DFT results

Formula  Space group  System  measured  Method  Calculated band gap [eV]
CaCoAuSiGe  Imm2, orthorhombic  m/n superlattice, m = 1, n = 1  -  HSEsol  0.00
YSc2In2N5  R-3m, rhombohedral  -  -  HSE  2.44
InSnO3  P-31m, trigonal  (0001) biaxial strain, ε = -0.8%  -  r²SCAN+rVV10  1.55
Pd2NiTe4  C2/m, monoclinic  (0 1 0) surface plane, 10.2 Å thick film  -  r²SCAN  0.00
Ba8TaNb15O48  Cm  -  -  r²SCANh  3.54
Fr3KPt2BiSb3  P2_1/m, monoclinic  -  -  r²SCAN+rVV10  0.73
HfZrLiZn  P4mm, tetragonal  -  -  SCAN+rVV10  0.00
GdZr6WO16  I-4m2, tetragonal  -  -  HSE  2.18
C4H13N3NiO6V2  P-1  -  -  HSE  2.98
CdSiP2  I-42d  -  band gap = 2.2 eV  DD-PBE0  1.90
CsCuMo3O10  P2_1/m, monoclinic  -  -  HSE  2.11
Ta8Co2AlGa  P422, tetragonal  (001) biaxial strain, ε∥ = -3%, ε⊥ = 0  -  GGA-PBEsol  0.00